DFT results

Compound, Space group, Case, Functional, Magnetic moment [μB per atom], measured
D023 MnPd3, No. 139, "(100) biaxial strain, ε = +2%", MGGAC, 1.26, -
BeCoGeNi, No. 216, -, DFT-r2SCAN, 0.33, -
Li4Pt(C6H4O2N)(C6H4O3N)3·4H2O, No. 1, -, r2SCAN+D4, 0.00, -
Ba3CoNb2O9, P-3m1, -, r2SCAN+U, 0.00, "saturation moment per atom 0.1 μB (powder, in a saturating field, 0.5 K, SQUID magnetometry)"